{"compound": "monoclinic K3FeF6", "space_group": "P2_1/c, No. 14", "method": "r2SCAN+U", "density [g/cm³]": 2.89, "energy above competing phases [meV/atom]": -17}
{"compound": "Pd4Al3Si", "space_group": "R3", "method": "r²SCAN", "density [g/cm³]": 7.81, "energy above competing phases [meV/atom]": 3, "cohesive energy [eV/atom]": 4.80, "states at Fermi level [per eV per atom]": 0.20}
{"compound": "trigonal HfBCl", "space_group": "P-3m1, No. 164", "method": "r2SCAN+rVV10", "density [g/cm³]": 8.24, "cohesive energy [eV/atom]": 6.26, "states at Fermi level [per eV per atom]": 0.20}
{"compound": "hexagonal Hf2Fe3Zn", "space_group": "P6_3/mmc, No. 194", "method": "r²SCAN", "density [g/cm³]": 11.14, "energy above competing phases [meV/atom]": 59, "cohesive energy [eV/atom]": 4.90, "states at Fermi level [per eV per atom]": 0.53}
{"compound": "LiPd", "space_group": "Fd-3m", "method": "r²SCAN", "density [g/cm³]": 6.58, "cohesive energy [eV/atom]": 3.14, "states at Fermi level [per eV per atom]": 0.40}
{"compound": "triclinic PbCdP2Se6", "space_group": "P-1, No. 2", "method": "r²SCAN", "density [g/cm³]": 5.13, "cohesive energy [eV/atom]": 2.98}
{"compound": "monoclinic Mn4Rh4PdSb", "space_group": "C2/m, No. 12", "method": "r2SCAN+rVV10", "density [g/cm³]": 9.75, "cohesive energy [eV/atom]": 4.94, "states at Fermi level [per eV per atom]": 0.263}
{"compound": "Pd2TaS4", "space_group": "P4/mmm", "method": "rev-vdW-DF2", "density [g/cm³]": 6.25, "energy above competing phases [meV/atom]": 276, "states at Fermi level [per eV per atom]": 0.47}
{"compound": "brucite MDH", "method": "vdW-DF3-opt2", "density [g/cm³]": 2.41, "energy above competing phases [meV/atom]": -17, "experimental value": "density = 2.37 g/cm³ (brucite, 298 K)"}
{"compound": "tetragonal Te3I", "space_group": "P4/nmm, No. 129", "method": "rev-vdW-DF2", "density [g/cm³]": 5.98, "states at Fermi level [per eV per atom]": 0.717}
{"compound": "orthorhombic LiScSi2O6", "space_group": "Pbcn, No. 60", "method": "r²SCAN", "density [g/cm³]": 3.06, "energy above competing phases [meV/atom]": -4, "cohesive energy [eV/atom]": 6.37}
{"compound": "trigonal KLiCa2(PO4)2", "space_group": "P-3, No. 147", "method": "r²SCAN", "density [g/cm³]": 3.09, "energy above competing phases [meV/atom]": 32, "cohesive energy [eV/atom]": 5.46}
{"compound": "tetragonal CaLuRu4Ge4", "space_group": "P4/mmm, No. 123", "method": "r²SCAN", "density [g/cm³]": 8.55, "energy above competing phases [meV/atom]": 3, "cohesive energy [eV/atom]": 5.31, "states at Fermi level [per eV per atom]": 0.48}
{"compound": "cubic Mg2PtGa", "space_group": "F-43m, No. 216", "method": "r²SCAN", "density [g/cm³]": 8.11, "cohesive energy [eV/atom]": 3.52, "states at Fermi level [per eV per atom]": 0.252}
{"compound": "rhombohedral RbLaS2", "space_group": "R-3m, No. 166", "method": "PBEsol", "density [g/cm³]": 4.029, "mean distance to the nearest neighbour [Å]": 3.001, "lattice constant a [Å]": 4.266, "lattice constant c [Å]": 22.63, "mean distance from the Rb site to its 6 nearest neighbours [Å]": 3.350, "experimental value": "a = 4.296 Å (X-ray diffraction)"}
{"compound": "rhombohedral KLiBeF4", "space_group": "R3, No. 146", "method": "r2SCAN+rVV10", "density [g/cm³]": 2.22, "energy above competing phases [meV/atom]": 28, "cohesive energy [eV/atom]": 4.76}